Crystal & Space group & System & Method & Remark & Result & measured \\
\hline
LuBi2O4I & P4/mmm & - & DFT-r2SCAN & - & volume per atom 18.2 Å^3/atom & volume 17.89 Å³/atom (diffraction) \\
film of Sc$_2$O$_3$ (100) on ZrGeO$_4$ (001) & - & - & r2SCAN+rVV10 & - & interfacial work of separation 1.68 J m⁻²; shortest interatomic distance across the interface 2.02 Å; interface dipole (ID) -0.55 eV & - \\
Bi$_2$Rb$_3$Se$_6$U & C2/m & - & r2SCAN+rVV10 & - & hole eff. mass (b direction) 46 m_e & - \\
Au$_2$HfMg & Fm$\bar{3}$m & - & DFT-r2SCAN & - & R(450 nm) 31 %; R(550 nm) 41 %; R(633 nm) 56 %; R(650 nm) 59 % & - \\
Cl$_7$CsTi$_2$ & P2$_1$/m & - & r2SCAN+U+rVV10 & - & shear modulus G 9.4 GPa; Young's modulus 23.8 GPa; Poisson's ratio 0.27; mass per unit volume 2.99 g/cc; inverse volume compressibility 16.9 GPa; Ranganathan–Ostoja-Starzewski anisotropy index 0.58 & - \\
Al$_4$PtSi & P4/mmm & - & DFT-r2SCAN & - & total DOS at the Fermi energy calculated with SOC 0.24 per eV per atom; atomization energy per atom with SOC 4.53 eV atom⁻¹ & - \\
Ba$_2$BeS$_5$U & Cmc2$_1$ & - & r2SCAN+rVV10 & - & a-axis hole mass m$_h$,a 0.48 m_e & - \\
Ge$_4$MoV & Cmme & m/n superlattice, m = 2, n = 2 & DFT-HSE06 & - & DOS near E$_F$ (about ±0.4 eV) 0.294 states/eV per atom & - \\
C$_3$Ni$_{12}$Zn$_4$ & Im$\bar{3}$m & - & DFT-r2SCAN & - & site magnetic moment (max.) 0.28 μ_B; magnetisation μ$_{0M}$ 0.15 T; modulus of the electron spin polarization P(E$_F$) 6 %; magnetic energy difference ΔE = E$_{other}$ − E$_{FM}$ (lowest-energy other order) 8 meV per magnetic atom & - \\
8H-CSi & P6$_3$mc & - & DFT-HSE06 & - & calculated smallest direct gap 4.45 eV; mass per unit volume 3.24 g/cc; decomposition energy (negative if stable) -274 meV atom⁻¹ & CSi (cubic, F-43m): smallest direct gap 6.0 eV (300 K); CSi (moissanite (hexagonal), P63mc): density 3.2 g/cm³ \\
La2TiAu4O2 & I4/mmm & - & DFT-r2SCAN & the magnetic order is undecided & site magnetic moment (max.) 0.74 μ_B; magnetisation μ$_{0M}$ 0.00 T; modulus of the electron spin polarization P(E$_F$) 0.00 %; magnetic energy difference ΔE = E$_{other}$ − E$_{FM}$ (lowest-energy other order) -11 meV per magnetic atom & - \\
Ni5SiP & P4/mmm & - & r2SCAN+rVV10 & - & DOS near E$_F$ (about ±0.2 eV) 0.544 states/eV per atom & - \\
Ra2Ba3SrSe6 & Cm & - & DFT-PBEsol & doubtful: it relaxed to a cell whose proportions differ from the given one's by over 8% & hole effective mass m$_h$* harmonically averaged over directions 0.447 m_e; G$_{VRH}$ 22.49 GPa; Young's modulus (Voigt–Reuss–Hill average) 56.76 GPa; highest Γ-point phonon frequency of the simulation cell 157.9 cm-1; enthalpy of mixing ΔH$_{mix}$ from the P$\bar{3}$m1 end members RaSr$_2$Se$_3$ and RaBa$_2$Se$_3$ 4.808 meV atom⁻¹; Poisson's ratio from the Hill-averaged bulk and shear moduli 0.262 & - \\
CrCu$_2$S$_4$ & I$\bar{4}$2m & valence-band holes & HSE06+SOC & - & S (600 K, doping 1e+18 cm⁻³) 666 μV K⁻¹; S (600 K, doping 1e+19 cm⁻³) 468 μV K⁻¹; S (600 K, doping 1e+20 cm⁻³) 272 μV K⁻¹; S (600 K, doping 1e+21 cm⁻³) 103 μV K⁻¹ & - \\
C$_{13}$H$_{18}$O$_2$ & P$\bar{1}$ & - & r2SCAN+rVV10 & - & conduction-band effective mass 3.40 m_e & - \\
Ta3Ru5B2 & P4/mbm & (210) surface, ending in 2 Ru (out of Ru2B2) over Ta & DFT-r2SCAN & - & work function 4.44 eV & - \\